DFT results

formula, space group, case, theory, remark, result, expt.
AgNO3, R-3c, -, r2SCAN meta-GGA, -, volumetric mass density 4.340 g/cm³; average nearest-neighbor distance 1.499 Å; a-axis lattice constant 5.155 Å; mean distance d_avg of the 6 nearest atoms from the Ag site 2.435 Å, "a = 5.168, c = 16.903 Å (calcite type, 423 K); AgNO3 (orthorhombic, Pbca): density = 4.35 g/cm³"
YTaB4, P6/mmm, -, r2SCAN meta-GGA, -, average volume per atom 10 Å^3/atom, -
LiGaI3, C2/m, -, r2SCAN+rVV10, -, average volume per atom 35 Å^3/atom, LiGaI3 (P21/m): volume = 34.32 Å³/atom (diffraction)
Pd3In2S2, R-3m, -, r2SCAN meta-GGA, -, net magnetic moment μ 0.0 μB/atom, -
rock-salt BaS, -, (001)-plane biaxial strain: +0.8%, DFT (PBEsol), -, "lowest q = 0 optical phonon frequency ν_opt (minus sign if imaginary) 137.1 cm⁻¹; lattice thermal conductivity at 300 K, averaged over x, y and z 6.289 W m-1 K-1; lattice thermal conductivity κ_⊥ (normal to c) at 300 K 6.031 W m-1 K-1; phonon thermal conductivity along the c-axis at 300 K 6.807 W m-1 K-1; direction-averaged lattice contribution to the thermal conductivity at 300 K with every element isotopically pure 6.318 W m-1 K-1", -
wurtzite CdS, P63mc, at 3 GPa, Stillinger-Weber (force field), -, average volume per atom 24 Å^3/atom, CdS (P63mc) at ambient pressure: volume = 25.12 Å³/atom (diffraction)
LiOsPt2, P-6m2, -, r2SCAN meta-GGA, -, net magnetic moment μ 0.0 μB/atom, -
Y2ZnHg, Fm-3m, -, DFT (PBEsol), "doubtful: the average over energy may be far from the value at the Fermi level itself, and can even change the other way", density of states within about 0.4 eV of the Fermi energy 0.935 states/eV per atom, -
VO(PO4), P4/n, -, r2SCAN+rVV10, -, relative weight of four-phonon processes in the scattering of heat-conducting phonons at 300 K (r2SCAN Boltzmann transport) 7 %; vdW-corrected r2SCAN phonon thermal conductivity κ_ph in the direction of best heat conduction at 300 K 13.5 W m-1 K-1, -
HfMoC2, R-3m, -, r2SCAN meta-GGA, -, volumetric mass density 10.99 g/cm³; E_compound − E_competing phases 102 meV/atom; cohesion energy 7.33 eV atom⁻¹; density of states at the Fermi energy 0.31 per eV per atom, -
HfPt2S6, P-31m, "nanosheet, layer count 2", PBE+D3(BJ), -, cleavage energy 0.4 J/m2, -
K3IO, Pm-3m, -, r2SCAN meta-GGA, -, average volume per atom 30 Å^3/atom, volume = 29.49 Å³/atom (diffraction)
LiPdPtZn, F-43m, -, r2SCAN meta-GGA, -, volumetric mass density 11.60 g/cm³; E_compound − E_competing phases -5 meV/atom; cohesion energy 3.83 eV atom⁻¹; density of states at the Fermi energy 0.17 per eV per atom, -
CuNiRh2F12, P-1, -, PET-OMat-S (machine-learned potential), -, lowest q = 0 optical phonon frequency ν_opt (minus sign if imaginary) 90.80 cm⁻¹, -
SiHI, P2_1/m, "temperature: 300, carriers: holes, doping: 19", r2SCAN's bands with HSE06's correction to the gap (with spin-orbit coupling), -, computed SOC-corrected band gap 2.14 eV, -
CsLiGeF6, Imma, -, r2SCAN meta-GGA, -, bulk modulus K 33 GPa, -
cubic perovskite CsSrCl3, -, -, r2SCAN meta-GGA, -, bulk modulus K 23 GPa, -
Cs2NiSe6, C2/m, -, r2SCAN+rVV10, -, average volume per atom 32 Å^3/atom, -
LiCuSn, P6_3/mmc, -, DFT (PBE), -, net magnetic moment μ 0.0 μB/atom, -
CaCO3, R32, -, HSE06 hybrid DFT, -, average volume per atom 13 Å^3/atom, CaCO3 (R-3c): volume = 12.22 Å³/atom (diffraction)
SrF2, P4/nmm, -, PBE0, -, net magnetic moment μ 0.0 μB/atom, -
Pt, Fm-3m, -, r2SCAN meta-GGA, doubtful, ρ(300 K) 10 micro-ohm cm, resistivity = 9.81 μΩ cm (bulk)
alpha-TiBr3, -, "nanosheet, layer count 2", PBE+D3(BJ), -, cleavage energy 0.3 J/m2, -
NaCo2O4H, P-3m1, -, r2SCAN meta-GGA, -, computed min. direct gap 1.84 eV, -
post-perovskite MgGeO3, -, -, Boltzmann equation in r2SCAN, -, "lattice thermal conductivity (κ_xx + κ_yy + κ_zz)/3 at 300 K (r2SCAN, BTE) 6.00 W m-1 K-1", -
Ga4NAs3, P-43m, -, PET-OMAD-S (machine-learned potential), -, average volume per atom 19 Å^3/atom, -
LiRhO2, R-3m, -, MACE-MPA-0 (machine-learned potential), -, lowest q = 0 optical phonon frequency ν_opt (minus sign if imaginary) -119.0 cm⁻¹, -
ThAl3, P63/mmc, -, r2SCAN meta-GGA, -, "width of the energy window where the principal components of Re ε differ in sign 0.00 eV; CIE 1976 a,b chroma 2; CIELAB L* 85; CIE a* -1; b* 2; smallest principal plasma frequency ħω_p 4.21 eV", -
La5Sm3Mg2Cu2, F-43m, -, r2SCAN meta-GGA, -, volumetric mass density 5.96 g/cm³; density of states at the Fermi energy 1.04 per eV per atom, -
ThCr2Si2-type SrCo2P2, I4/mmm, -, r2SCAN+rVV10, -, formation energy per atom -0.9 eV atom⁻¹, -
Ge3Si, P3m1, -, r2SCAN meta-GGA, -, average volume per atom 22 Å^3/atom, -
LiBe3BO5, P1, -, r2SCAN meta-GGA, -, volumetric mass density 2.97 g/cm³; E_compound − E_competing phases 22 meV/atom; cohesion energy 6.13 eV atom⁻¹, -